formula  space group  case  functional  remark  net spin moment [μ_B/atom]  experimental value
MnP4O11  P21/c  -  r2SCAN+U  -  0.31  -
RbInCrCl6  C2  -  r2SCAN+U+rVV10  -  0.00  -
orthorhombic intermetallic Sc6Fe2Au  Immm  -  r²SCAN  -  0.00  -
rhombohedral gadolinium nickel aluminum germanide GdNiAl4Ge2  R-3m  -  r²SCAN  -  0.00  saturation moment per atom = 0.8375 μB (single crystal, in a saturating field, 1.8 K, magnetisation at 7 T)
trigonal intermetallic NaCaNi  P-3m1  -  r²SCAN  -  0.06  -
natrochalcite-type RbH3Cu2S2O10  -  -  PBEsol+SOC  not the ground state  0.11  -
monoclinic thallium scandium tungsten oxide TlScW2O8  C2/c  -  r²SCAN  -  0.00  -
Mn2NbTe3  P21/m  -  r2SCAN+rVV10  -  0.00  -
tetragonal intermetallic Ti2PdZn  I4/mmm  -  r²SCAN  -  0.00  -
orthorhombic Hf4C3O  Cmmm  -  r²SCAN  -  0.00  -
pyroxmangite (MnSiO3)  P-1  -  r2SCAN+U  -  0.00  -
tetragonal rhodium copper germanide Rh4Cu3Ge  I4/mmm  -  r²SCAN  -  0.22  -
Ca4Ni3CoSi8O24  P2  -  r2SCAN+U  -  0.03  -
rhombohedral Y3MnFeSb3O14  R-3m  -  r²SCAN  -  0.41  -
Cr2Ge2O7  C2/m  -  r2SCAN+U  -  0.00  -
orthorhombic gallium ruthenium niobium oxide GaRuNbO6  Pnc2  -  r²SCAN  -  0.00  -
tetragonal intermetallic FeRh3Ir12  P4/mmm  -  r²SCAN  -  0.00  -
Fe2PtCu  P4/mmm  -  r²SCAN  -  1.62  -
rhombohedral tantalum carbide TaC  R-3m  -  r²SCAN  -  0.00  -
PtRu2(NH3)10Cl10  C2/m  -  r2SCAN+rVV10  -  0.04  -
tetragonal mercury tantalum oxide HgTaO3  P4_12_12  -  r²SCAN  -  0.00  -
Cu3O2(SeO4)  Cmc21  -  r²SCAN  -  0.10  -
CsO3  P21/c  -  HSE06  the magnetic order is undecided  0.00  -
rhombohedral manganese bismuth iron oxide MnBi2FeO6  R-3  -  vdW-DF-C09  -  0.70  -
orthorhombic Ra4CaCu2O6(CO3)  Amm2  -  r2SCAN+U  -  0.00  -
tetragonal chromium palladium antimonide CrPd9Sb2  P4/mmm  -  r²SCAN  -  0.00  -
hexagonal lanthanum cobalt aluminum sulfide La3CoAlS7  P6_3  -  r²SCAN  -  0.00  -
rhombohedral lithium lutetium iron oxide LiLu2FeO6  R-3  up-up-down magnetic order  r²SCAN  -  0.10  -
orthorhombic zirconium oxide Zr2O3  Pnma  -  r²SCAN  -  0.00  -
rhombohedral bismuth chromium oxide BiCrO3  R3c  -  r2SCAN+U  -  0.00  BiCrO3 (C2/c): saturation moment per atom = 0.01 μB (in a saturating field, approximate weak net moment of antiferromagnet, below 120 K)
Pd5Mn  Cmmm  -  PBEsol+SOC  -  0.85  -
triclinic americium zirconium oxide Am4Zr3O12  P-1  -  r²SCAN  -  0.00  -